Computed values

Calculations on triclinic RbBrCl3 [P1] with r2SCAN+rVV10 yield an electron band mass of 0.78 m₀. When Al2Si2O5(OH)4 (P1) is measured, the formation enthalpy is -4120 kJ/mol, or -2.512 eV/atom (powder, 298 K, drop-solution calorimetry in lead borate). With r2SCAN+rVV10, we obtain for triclinic Al2Si2O5(OH)4 [P1] an enthalpy of formation of -2.46 eV per atom. With DD-RSH-CAM with spin-orbit coupling, we obtain for rhombohedral barium lutetium oxide Ba3Lu4O9 [R3] a computed DD-RSH-CAM minimum direct gap minus fundamental gap of 0.00 eV. Calculations on ScAl4Sb2P3 [P1] with DFT-PBEsol yield a hole effective mass (harmonic mean over directions) of 0.517 m₀, a modulus of rigidity (Hill average) of 21.97 GPa, a Young's modulus E in the Hill approximation of 59.17 GPa, a highest Γ-point phonon frequency of the simulation cell of 415.6 cm-1, a ΔH_mix relative to ScAl4P5 (I-4) and ScAl4Sb5 (I-4) of 26.65 meV/atom and a ν_VRH of 0.347. Calculations on rhombohedral cobalt titanium fluoride CoTiF6 [R-3] (evaluated at temperature T = 300 K) with r2SCAN+U yield a phonon frequency below which 50% of the heat is carried of 68 cm-1 and a phonon frequency below which 90% of the heat is carried of 280 cm-1. Calculations on Hf6N [P-31m] with DFT-r2SCAN yield a volumetric mass density of 13.15 g/cm3, a decomposition energy ΔE_d (compound minus competing phases) of 11 meV/atom, a cohesive energy of 6.80 eV per atom and a Fermi-level density of states of 0.66 per eV per atom. Calculations on monoclinic Ni-Rh-Zn compound Ni6Rh2Zn [C2/m] with DFT-r2SCAN yield a total magnetic moment per atom of 0.65 Bohr magnetons per atom. With rev-vdW-DF2, we obtain for tetragonal Sc-Rh-Sn-Al compound ScRhSnAl4 [P4/mmm] a density of states within about 0.2 eV of the Fermi energy of 0.344 states/eV per atom. Calculations on the β-Al1.25In0.25Ga0.5O3/β-Ga2O3 heterojunction, coherently strained to (−201)-oriented β-Al0.5Ga1.5O3 with a dielectric-dependent hybrid+SOC (remark: this method failed a lab check: barrier for holes) yield a hole barrier from β-Al1.25In0.25Ga0.5O3 into β-Ga2O3 of -0.094 eV. With DFT-HSE06, we obtain for a missing oxygen atom in a-Ga40O60 (remark: this method missed its lab check; a learned potential made the glass) a 1σ site-to-site variation in the vertical trap level above E_V, charge state change +1 to +2 of 0.67 eV, a 1σ site-to-site variation in the vertical trap level above E_V, charge state change +1 to 0 of 0.29 eV, a 1σ site-to-site variation in the vertical trap level above E_V, charge state change 0 to +1 of 0.63 eV, a 1σ site-to-site variation in the vertical trap level above E_V, charge state change -1 to 0 of 0.41 eV and a 1σ site-to-site variation in the vertical trap level above E_V, charge state change -2 to -1 of 0.35 eV. Calculations on rhombohedral Ca-Pd-Pt compound Ca3PdPt8 [R3m] with DFT-r2SCAN yield a shortest Pt–Pt distance of 2.66 angstrom, a d_NN(Pd–Pt) of 2.97 angstrom and a d_NN(Ca–Pt) of 3.02 angstrom. With r2SCAN+rVV10, we obtain for monoclinic C8H4N16O2 [P21/c] an energy above hull (E_hull) of 601 meV/atom, a cohesive energy of 4.77 eV per atom and a volumetric mass density of 1.81 g/cm3.